According to r2SCAN+rVV10, RuTeSe (space group P213) has a mean atomic volume of 19.8 Å3/atom.
According to PBEsol+D3(BJ), tetragonal MgAlGaSnAs4 (space group I-4) (pressure: 3 GPa) has a mean atomic volume of 23.4 Å3/atom.
At the r2SCAN+rVV10 level, trigonal RbHgGa2I8 (space group P-3) shows a mean atomic volume of 41.4 Å3/atom.
At the r2SCAN level, Hf36Al4Si16O (space group Cm) (no spin) shows a mean atomic volume of 18.4 Å3/atom.
At the PBEsol level, tetragonal Mg8Cu2AlZn (space group P422) (ε_[001] = +1%, uniaxial) shows a mean atomic volume of 18.9 Å3/atom.
According to PBEsol, monoclinic BaSeI (space group C2/m) has a mean atomic volume of 37.6 Å3/atom.
At the r2SCAN+U level, RhV2O5 (space group P1) shows a mean atomic volume of 10.4 Å3/atom.
At the PBEsol level, orthorhombic ordered Ga0.5Al0.5N (space group Pmc2_1) ((001)-plane biaxial strain: -2%) shows a mean atomic volume of 10.6 Å3/atom.
At the PET-OMat-S (machine-learned potential) level, trigonal Ba3SrTa2O9 (space group P-3m1) ((0001)-plane biaxial strain: +2%) shows a mean atomic volume of 16.3 Å3/atom. Measurements on unstrained Ba3SrTa2O9 (P63/mmc) find a volume of 16.34 Å³/atom (diffraction).
At the HSE06 level, cubic Ag3In2(PO4)3 (space group Ia-3d) shows a mean atomic volume of 12.1 Å3/atom.
At the HSE06+D3 level, orthorhombic YSeI (space group Pmmn) ((001)-plane biaxial strain: -1%) shows a mean atomic volume of 36.1 Å3/atom.
According to rVV10, rocksalt tantalum monocarbide (space group Fm-3m) ((001)-plane biaxial strain: -0.8%) has a mean atomic volume of 11.2 Å3/atom. When unstrained TaC (Fm-3m) is measured, the volume is 11.04 Å³/atom (diffraction).
According to r2SCAN+U+rVV10, hexagonal K3Mo2Br9 (space group P6_3/m) has a mean atomic volume of 31.3 Å3/atom. In the lab, K3Mo2Br9 (P63/m) shows a volume of 30.41 Å³/atom (diffraction).
According to r2SCAN+U+rVV10, monoclinic MoSBr3 (space group C2/c) has a mean atomic volume of 27.1 Å3/atom.
According to r2SCAN, hexagonal CaAuBi (space group P6_3mc) has a mean atomic volume of 26.3 Å3/atom. Measurements on CaAuBi (F-43m) find a volume of 26.80 Å³/atom (diffraction).
According to r2SCAN, rhombohedral Al3B5 (space group R-3m) has a mean atomic volume of 9.0 Å3/atom.
According to PBEsol, V2AlO (space group P63/mmc) has a mean atomic volume of 11.2 Å3/atom.
According to r2SCAN, CuScHfS4 (space group Imma) has a mean atomic volume of 20.0 Å3/atom.
At the r2SCAN level, IrGa (space group C2/m) shows a mean atomic volume of 14.0 Å3/atom. When IrGa (Pm-3m) is measured, the volume is 13.55 Å³/atom (diffraction).
At the MS1 level, rhombohedral ordered MgSe0.4Te0.6 (space group R3m) shows a mean atomic volume of 31.0 Å3/atom.
At the r2SCAN level, BaNi2Al (space group Pmmn) shows a mean atomic volume of 21.3 Å3/atom.
At the r2SCAN+rVV10 level, monoclinic CsHBrF (space group Pm) shows a mean atomic volume of 25.0 Å3/atom.
According to HSE06+D3, monoclinic PtS2O8 (space group C2/m) has a mean atomic volume of 13.5 Å3/atom.
At the r2SCAN level, monoclinic Rb2CsKAg4S4 (space group C2/m) ((100)-plane biaxial strain: +1%) shows a mean atomic volume of 27.6 Å3/atom.